According to DFT-r2SCAN, LaGaTeO$_{6}$(10$\bar{1}$1) surface (No. 163) (half a plane of La termination above O, from the bulk band edges) has a valence band maximum below the vacuum level of 6.70 eV.
According to DFT-r2SCAN, a nanosheet of SnHgSe$_{2}$ (remark: doubtful) has a valence band maximum below the vacuum level of 4.96 eV.
At the DFT-r2SCAN level, Ca$_{2}$Zr$_{7}$O$_{16}$(01$\bar{1}$2) surface (No. 148) (O termination above O, O, Zr and Ca, from the bulk band edges) shows a valence band maximum below the vacuum level of 7.36 eV.
At the DFT-PBEsol level, the neutral Bi vacancy (VBi) in a sheet of BiRhBr$_{6}$ (32-atom cell) shows a valence band maximum below the vacuum level of 6.37 eV.
According to DFT-HSE06, C$_{4}$H$_{14}$MnN$_{8}$O$_{6}$(0 1 0) surface (No. 2) (O (out of HO) termination above H (out of HO) and H, from the bulk band edges) has a valence band maximum below the vacuum level of 6.79 eV.
According to r2SCAN+rVV10, LuInS$_{2}$(0001) surface (No. 166) has a valence band maximum below the vacuum level of 4.76 eV.
At the DFT-r2SCAN level, the (102) surface of Ag2GaBS4 (I-4) (ending in S over Ag2GaBS, from the bulk band edges) shows a valence band maximum below the vacuum level of 5.95 eV.
According to DFT-HSE06, the (110) surface of NaYGeO4 (Pnma) (ending in 2 O over GeO2, from the bulk band edges) has a valence band maximum below the vacuum level of 7.66 eV.
According to DFT-r2SCAN, beta-NaFeO2-type cadmium germanium nitride(0 1 0) surface (N termination above CdGe, from the bulk band edges) has a valence band maximum below the vacuum level of 6.12 eV.
At the DFT-r2SCAN level, SrHfSiO$_{5}$(1 0 0) surface (No. 15) shows a valence band maximum below the vacuum level of 6.29 eV.
At the DFT-HSE06 level, olivine-type CaYGaO$_{4}$(0 1 0) surface (No. 62) (half a plane of Ca termination above O, from the bulk band edges) shows a valence band maximum below the vacuum level of 6.57 eV.
At the DFT-HSE06 level, TiSi$_{2}$O$_{6}$(1 1 $\bar{1}$) surface (No. 15) (O termination above Si, from the bulk band edges) shows a valence band maximum below the vacuum level of 9.57 eV.
According to r2SCAN+rVV10, CaSnTe$_{2}$(1 1 0) surface (No. 123) has a valence band maximum below the vacuum level of 4.05 eV.
According to rSCAN, MgPb$_{2}$SSe$_{2}$(0 1 0) surface (No. 44) (5.9 Å film) has a valence band maximum below the vacuum level of 4.57 eV.
According to DFT-r2SCAN, the (100) surface of AlSbO4 (I41md) has a valence band maximum below the vacuum level of 7.95 eV.
According to r2SCAN+rVV10, the (001) surface of ZnSe2O5 (Pbcn) has a valence band maximum below the vacuum level of 6.30 eV.
At the DFT-r2SCAN level, La$_{2}$TeF$_{4}$(0001) surface (No. 166) (F termination above F and La, from the bulk band edges) shows a valence band maximum below the vacuum level of 4.04 eV.
At the r2SCAN+U level, Sr(VO)$_{2}$(PO$_{4}$)$_{2}$(0 1 0) surface (No. 43) (V termination above 2 O, from the bulk band edges) shows a valence band maximum below the vacuum level of 7.67 eV.
At the DFT-HSE06 level, the (1 1 0) facet of dicalcium cuprate (Ca$_{2}$CuO$_{3}$) (No. 71) (Ca$_{2}$CuO$_{2}$ termination above O, from the bulk band edges) shows a valence band maximum below the vacuum level of 4.75 eV.
At the DFT-HSE06 level, tetragonal Rb$_{2}$KScF$_{6}$(1 1 2) surface (2 F termination above F, from the bulk band edges) shows a valence band maximum below the vacuum level of 9.47 eV.
At the r2SCAN+U+rVV10 level, CoCl$_{2}$·H$_{2}$O(0 1 0) surface (No. 33) (Cl termination above Cl and Co, from the bulk band edges) shows a valence band maximum below the vacuum level of 7.96 eV.
At the DFT-HSE06 level, Ti$_{2}$FeNiSb$_{2}$(10$\bar{1}$1) surface (No. 160) (Ni termination above Sb, from the bulk band edges) shows a valence band maximum below the vacuum level of 4.52 eV.
At the DFT-HSE06 level, ordered Sc$_{0.5}$Ga$_{0.5}$N(0 1 0) surface (No. 8) (6.7 Å film) shows a valence band maximum below the vacuum level of 4.84 eV.
At the DFT-r2SCAN level, ordered Ga$_{0.5}$Al$_{0.5}$P(1 0 0) surface (No. 115) (AlP termination above GaP, from the bulk band edges) shows a valence band maximum below the vacuum level of 5.65 eV.
At the DFT-HSE06 level, LiCa$_{3}$OsO$_{6}$(01$\bar{1}$2) surface (No. 167) (half a plane of LiCa termination above O, from the bulk band edges) shows a valence band maximum below the vacuum level of 3.57 eV.
According to DFT-HSE06, MgLa$_{2}$HfO$_{6}$(11$\bar{2}$0) surface (No. 148) (8.6 Å film) has a valence band maximum below the vacuum level of 6.62 eV.
According to r2SCAN+rVV10, the (11-1) surface of SnO2 (P21/c) has a valence band maximum below the vacuum level of 7.41 eV. In the lab, SnO2 (rutile, P42/mnm) shows a surface ionisation energy of 8.5 eV.
According to DFT-HSE06, half-Heusler titanium nickel tin(1 1 1) surface (Sn termination above Ni, from the bulk band edges) has a valence band maximum below the vacuum level of 4.34 eV.
According to DFT-HSE06, the (100) surface of CdSb2 (I4122) (ending in 2 Sb over Sb, from the bulk band edges) has a valence band maximum below the vacuum level of 5.14 eV.
At the r2SCAN+rVV10 level, NaAu(CN$_{3}$S$_{2}$)$_{2}$·3H$_{2}$O(0 1 0) surface (No. 2) (N termination above N and NH, from the bulk band edges) shows a valence band maximum below the vacuum level of 6.19 eV.
According to DFT-r2SCAN, Ba$_{2}$NbF$_{8}$(1 3 0) surface (No. 8) (F termination above F, from the bulk band edges) has a valence band maximum below the vacuum level of 4.47 eV.
According to DFT-r2SCAN, the (110) surface of Ba2YTaO6 (Fm-3m) (ending in 2 O over Ba2YTaO2, from the bulk band edges) has a valence band maximum below the vacuum level of 5.91 eV.